{"compound": "NaCu₄As", "space_group": "No. 63", "method": "r²SCAN+rVV10", "magnetic moment [μ_B/atom]": 0.00}
{"compound": "Ba2CaB6O12", "space_group": "R-3", "method": "r2SCAN meta-GGA", "magnetic moment [μ_B/atom]": 0.00}
{"compound": "Na₂CoGeO₄", "space_group": "No. 7", "method": "r²SCAN+U", "remark": "the magnetic order is undecided", "magnetic moment [μ_B/atom]": 0.38}
{"compound": "EuSiF₆", "space_group": "No. 166", "method": "r²SCAN+rVV10", "remark": "the magnetic order is undecided", "magnetic moment [μ_B/atom]": 0.88}
{"compound": "KBe2F5", "space_group": "C2", "method": "r²SCAN+rVV10", "magnetic moment [μ_B/atom]": 0.00}
{"compound": "YAg₂", "space_group": "No. 191", "method": "r2SCAN meta-GGA", "magnetic moment [μ_B/atom]": 0.00}
{"compound": "KNa₂Al₃F₁₂", "space_group": "No. 12", "method": "r2SCAN meta-GGA", "magnetic moment [μ_B/atom]": 0.00}
{"compound": "ThVB₄", "space_group": "No. 65", "method": "r2SCAN meta-GGA", "magnetic moment [μ_B/atom]": 0.00}
{"compound": "LaAgBi₂", "space_group": "No. 129", "method": "r2SCAN meta-GGA", "magnetic moment [μ_B/atom]": 0.00}
{"compound": "NiPdBe₂", "space_group": "No. 123", "method": "r2SCAN meta-GGA", "magnetic moment [μ_B/atom]": 0.00}
{"compound": "ThCoNi₄", "space_group": "No. 166", "method": "r2SCAN meta-GGA", "magnetic moment [μ_B/atom]": 0.43}
{"compound": "perovskite NaSbO₃", "space_group": "No. 62", "method": "r2SCAN meta-GGA", "magnetic moment [μ_B/atom]": 0.00}
{"compound": "LiSi₂BO₆", "space_group": "No. 5", "method": "DFT (PBE)", "magnetic moment [μ_B/atom]": 0.00}
{"compound": "K₂NaSb", "space_group": "No. 129", "method": "r²SCAN+rVV10", "magnetic moment [μ_B/atom]": 0.00}
{"compound": "CeSi", "space_group": "No. 62", "observed": "saturation moment per atom 0.875 μB (orthorhombic FeB-type, single crystal)", "method": "r2SCAN meta-GGA", "remark": "the magnetic order is undecided", "magnetic moment [μ_B/atom]": 0.00}
{"compound": "CdS₂O₇", "space_group": "No. 15", "method": "r2SCAN meta-GGA", "magnetic moment [μ_B/atom]": 0.00}
{"compound": "Gd₅Pt₂In₄", "space_group": "No. 55", "method": "r2SCAN meta-GGA", "remark": "the magnetic order is undecided", "magnetic moment [μ_B/atom]": 0.73}
{"compound": "TiMn", "space_group": "No. 221", "method": "DFT (PBE)", "magnetic moment [μ_B/atom]": 0.35}
{"compound": "CsCuThSe₃", "space_group": "No. 63", "method": "DFT (PBE)", "magnetic moment [μ_B/atom]": 0.00}
{"compound": "LaPd₂Pt", "space_group": "No. 123", "method": "r²SCAN+rVV10", "magnetic moment [μ_B/atom]": 0.00}
{"compound": "NaLi(N₃)₂", "space_group": "No. 81", "method": "r2SCAN meta-GGA", "magnetic moment [μ_B/atom]": 0.00}
{"compound": "Zr₂Pt₂GaBi", "space_group": "No. 115", "method": "r2SCAN meta-GGA", "magnetic moment [μ_B/atom]": 0.00}
{"compound": "CdTe", "space_group": "Pm-3n", "method": "r²SCAN+rVV10", "magnetic moment [μ_B/atom]": 0.00}
{"compound": "SrSiH", "space_group": "No. 166", "method": "r2SCAN meta-GGA", "magnetic moment [μ_B/atom]": 0.00}